DFT results

Q: What does r2SCAN+U, harmonic give for NbCuO3 [R3c, no. 161]?
A: The ω_upper/ω_lower of the lowest-lying phonon gap (r2SCAN+U, 1 if none) is 1.07, the zero-point energy (r2SCAN+U) is 57.7 meV atom⁻¹ and the S_vib (298 K, r2SCAN+U) is 119.5 J/(mol K).

Q: What does r2SCAN+U, harmonic give for Y4Ni3ZrO14 [R-3m]?
A: The ω_upper/ω_lower of the lowest-lying phonon gap (r2SCAN+U, 1 if none) is 1.02, the zero-point energy (r2SCAN+U) is 69.1 meV atom⁻¹ and the S_vib (298 K, r2SCAN+U) is 387 J/(mol K).

Task: estimate the harmonic phonons (r2SCAN+U+rVV10, with PBEsol+U's Born charges) result for inverse trirutile WCr2O6 [P42/mnm, no. 136].
Answer: ω_upper/ω_lower of the lowest-lying phonon gap (r2SCAN+U, 1 if none) 1.07, zero-point energy (r2SCAN+U) 78.0 meV atom⁻¹, S_vib (298 K, r2SCAN+U) 135.9 J/(mol K) and r2SCAN+U harmonic constant-volume heat capacity at 298 K 159.3 J/(mol K)

Q: What does harmonic phonons (r2SCAN+U, with PBEsol+U's Born charges) give for CrLi3F6 [R3, no. 146]?
A: The ω_upper/ω_lower of the lowest-lying phonon gap (r2SCAN+U, 1 if none) is 1, the zero-point energy (r2SCAN+U) is 60.6 meV atom⁻¹, the S_vib (298 K, r2SCAN+U) is 192 J/(mol K) and the r2SCAN+U harmonic constant-volume heat capacity at 298 K is 200 J/(mol K).

Q: What does r2SCAN+U, harmonic give for VBO4 [P3121] (element: V)?
A: The ω_upper/ω_lower of the lowest-lying phonon gap (r2SCAN+U, 1 if none) is 1.05, the zero-point energy (r2SCAN+U) is 98.9 meV atom⁻¹, the S_vib (298 K, r2SCAN+U) is 86.4 J/(mol K), the V-projected mean phonon frequency from r2SCAN+U is 430 cm^-1, the average force constant of vanadium (r²SCAN+U) is 823 N/m and the square root of the one-axis MSD of vanadium atoms at 0 K calculated with r²SCAN+U is 0.0385 angstrom.

Q: What does harmonic phonons (r2SCAN+U, with PBEsol+U's Born charges) give for Al3MoO6 [R32]?
A: The ω_upper/ω_lower of the lowest-lying phonon gap (r2SCAN+U, 1 if none) is 1, the zero-point energy (r2SCAN+U) is 86.4 meV atom⁻¹, the S_vib (298 K, r2SCAN+U) is 120 J/(mol K) and the r2SCAN+U harmonic constant-volume heat capacity at 298 K is 166 J/(mol K).

Task: estimate the harmonic phonons (r2SCAN+U, with PBEsol+U's Born charges) result for MoAc2SrO6 [P21/c, no. 14] (element: Sr).
Answer: ω_upper/ω_lower of the lowest-lying phonon gap (r2SCAN+U, 1 if none) 1.04, zero-point energy (r2SCAN+U) 50.7 meV atom⁻¹, S_vib (298 K, r2SCAN+U) 261 J/(mol K), r2SCAN+U harmonic constant-volume heat capacity at 298 K 210 J/(mol K), Sr-projected mean phonon frequency from r2SCAN+U 167 cm^-1 and average force constant of strontium (r²SCAN+U) 167 N/m

Task: estimate the harmonic phonons (r2SCAN+U, with PBEsol+U's Born charges) result for double perovskite MoNiBa2O6 [Fm-3m, no. 225].
Answer: ω_upper/ω_lower of the lowest-lying phonon gap (r2SCAN+U, 1 if none) 1.07, zero-point energy (r2SCAN+U) 58.1 meV atom⁻¹, S_vib (298 K, r2SCAN+U) 223 J/(mol K) and r2SCAN+U harmonic constant-volume heat capacity at 298 K 201 J/(mol K)

Q: What does harmonic phonons (r2SCAN+U, with PBEsol+U's Born charges) give for ULi3F6 [Cmcm, no. 63]?
A: The ω_upper/ω_lower of the lowest-lying phonon gap (r2SCAN+U, 1 if none) is 1, the zero-point energy (r2SCAN+U) is 53.5 meV atom⁻¹, the S_vib (298 K, r2SCAN+U) is 228 J/(mol K) and the r2SCAN+U harmonic constant-volume heat capacity at 298 K is 209 J/(mol K).

Task: estimate the harmonic phonons (r2SCAN+U, with PBEsol+U's Born charges) result for FeCuPb2Sr2O6 [Pnc2, no. 30].
Answer: ω_upper/ω_lower of the lowest-lying phonon gap (r2SCAN+U, 1 if none) 1, zero-point energy (r2SCAN+U) 45.8 meV atom⁻¹, S_vib (298 K, r2SCAN+U) 347 J/(mol K) and r2SCAN+U harmonic constant-volume heat capacity at 298 K 258 J/(mol K)

In the lab, CuV2O6 (P-1) shows a heat capacity of 175.1 J/(mol K) (powder, 320 K, DSC).
Q: What does harmonic phonons (r2SCAN+U+rVV10, with PBEsol+U's Born charges) give for copper metavanadate (CuV2O6) [P-1, no. 2]?
A: The ω_upper/ω_lower of the lowest-lying phonon gap (r2SCAN+U, 1 if none) is 1, the zero-point energy (r2SCAN+U) is 75.4 meV atom⁻¹, the S_vib (298 K, r2SCAN+U) is 158.4 J/(mol K) and the r2SCAN+U harmonic constant-volume heat capacity at 298 K is 162.0 J/(mol K).

Task: estimate the r2SCAN+U, harmonic result for MnCd3O4 [Pm-3m, no. 221] (element: O).
Answer: ω_upper/ω_lower of the lowest-lying phonon gap (r2SCAN+U, 1 if none) 1, zero-point energy (r2SCAN+U) 42.6 meV atom⁻¹, S_vib (298 K, r2SCAN+U) 225.6 J/(mol K), average phonon frequency of O (r2SCAN+U) 320 cm^-1 and average force constant of oxygen (r²SCAN+U) 108 N/m

In experiments on CuAlO2 (R-3m), the standard entropy is 67 J/(mol K) (298 K).
Q: What does r2SCAN+U, harmonic give for 2H-CuAlO2 [P63/mmc]?
A: The ω_upper/ω_lower of the lowest-lying phonon gap (r2SCAN+U, 1 if none) is 1, the zero-point energy (r2SCAN+U) is 77.8 meV atom⁻¹ and the S_vib (298 K, r2SCAN+U) is 65.2 J/(mol K).

Measurements on GdVO4 (zircon type, I41/amd) find a heat capacity of 136.27 J/(mol K) (single crystal, 330 K, Nd-doped).
Q: What does harmonic phonons (r2SCAN+U, with PBEsol+U's Born charges) give for GdVO4 [I41/amd]?
A: The ω_upper/ω_lower of the lowest-lying phonon gap (r2SCAN+U, 1 if none) is 1.51, the zero-point energy (r2SCAN+U) is 70.4 meV atom⁻¹, the S_vib (298 K, r2SCAN+U) is 123.6 J/(mol K) and the r2SCAN+U harmonic constant-volume heat capacity at 298 K is 111.6 J/(mol K).

Task: estimate the harmonic phonons (r2SCAN+U, with PBEsol+U's Born charges) result for Ti3O4 [Cmc21, no. 36].
Answer: ω_upper/ω_lower of the lowest-lying phonon gap (r2SCAN+U, 1 if none) 1, zero-point energy (r2SCAN+U) 65.2 meV atom⁻¹, S_vib (298 K, r2SCAN+U) 119.7 J/(mol K), r2SCAN+U harmonic constant-volume heat capacity at 298 K 136.5 J/(mol K) and volumetric specific heat at 298 K from r2SCAN+U harmonic phonons 3.13 MJ/(m³·K)

Q: What does r2SCAN+U, harmonic give for BeMgTe2 [I-42d, no. 122]?
A: The ω_upper/ω_lower of the lowest-lying phonon gap (r2SCAN+U, 1 if none) is 1.62, the zero-point energy (r2SCAN+U) is 39.2 meV atom⁻¹ and the S_vib (298 K, r2SCAN+U) is 129.2 J/(mol K).

Q: What does harmonic phonons (r2SCAN+U, with PBEsol+U's Born charges) give for Cu2PdO3 [Cccm]?
A: The ω_upper/ω_lower of the lowest-lying phonon gap (r2SCAN+U, 1 if none) is 1.02, the zero-point energy (r2SCAN+U) is 64.8 meV atom⁻¹, the S_vib (298 K, r2SCAN+U) is 118.8 J/(mol K) and the r2SCAN+U harmonic constant-volume heat capacity at 298 K is 115.2 J/(mol K).

Task: estimate the harmonic phonons (r2SCAN+U, with PBEsol+U's Born charges) result for NiAsO3 [P-31m, no. 162].
Answer: ω_upper/ω_lower of the lowest-lying phonon gap (r2SCAN+U, 1 if none) 1.51, zero-point energy (r2SCAN+U) 71.3 meV atom⁻¹, S_vib (298 K, r2SCAN+U) 91.0 J/(mol K) and r2SCAN+U harmonic constant-volume heat capacity at 298 K 92.5 J/(mol K)

Task: estimate the r2SCAN+U, harmonic result for TaVO5 [P21/c] (element: V).
Answer: ω_upper/ω_lower of the lowest-lying phonon gap (r2SCAN+U, 1 if none) 1.42, zero-point energy (r2SCAN+U) 72.0 meV atom⁻¹, S_vib (298 K, r2SCAN+U) 144.2 J/(mol K), V-projected mean phonon frequency from r2SCAN+U 442 cm^-1, average force constant of vanadium (r²SCAN+U) 789 N/m and square root of the one-axis MSD of vanadium atoms at 0 K calculated with r²SCAN+U 0.036 angstrom

Q: What does r2SCAN+U, harmonic give for barium cuprate (BaCuO2) [P4/mmm, no. 123]?
A: The ω_upper/ω_lower of the lowest-lying phonon gap (r2SCAN+U, 1 if none) is 1, the zero-point energy (r2SCAN+U) is 43.7 meV atom⁻¹ and the S_vib (298 K, r2SCAN+U) is 107.6 J/(mol K).

Q: What does r2SCAN+U, harmonic give for WMg3O6 [R3, no. 146]?
A: The ω_upper/ω_lower of the lowest-lying phonon gap (r2SCAN+U, 1 if none) is 1.19, the zero-point energy (r2SCAN+U) is 74.0 meV atom⁻¹, the S_vib (298 K, r2SCAN+U) is 159 J/(mol K) and the volumetric specific heat at 298 K from r2SCAN+U harmonic phonons is 2.88 MJ/(m³·K).

Q: What does r2SCAN+U, harmonic give for aluminum vanadate (AlVO4) [P3121, no. 152] (element: V)?
A: The ω_upper/ω_lower of the lowest-lying phonon gap (r2SCAN+U, 1 if none) is 1.03, the zero-point energy (r2SCAN+U) is 84.5 meV atom⁻¹, the S_vib (298 K, r2SCAN+U) is 112.2 J/(mol K), the V-projected mean phonon frequency from r2SCAN+U is 428 cm^-1 and the average force constant of vanadium (r²SCAN+U) is 851 N/m.

Task: estimate the harmonic phonons (r2SCAN+U, with PBEsol+U's Born charges) result for Ca2AgNi2V2O12As [P21/c, no. 14].
Answer: ω_upper/ω_lower of the lowest-lying phonon gap (r2SCAN+U, 1 if none) 1.03, zero-point energy (r2SCAN+U) 68.1 meV atom⁻¹, S_vib (298 K, r2SCAN+U) 418 J/(mol K) and r2SCAN+U harmonic constant-volume heat capacity at 298 K 378 J/(mol K)

Q: What does harmonic phonons (r2SCAN+U, with PBEsol+U's Born charges) give for NiMgP2O7 [C2, no. 5]?
A: The ω_upper/ω_lower of the lowest-lying phonon gap (r2SCAN+U, 1 if none) is 1.04, the zero-point energy (r2SCAN+U) is 93.2 meV atom⁻¹, the S_vib (298 K, r2SCAN+U) is 172 J/(mol K) and the r2SCAN+U harmonic constant-volume heat capacity at 298 K is 177 J/(mol K).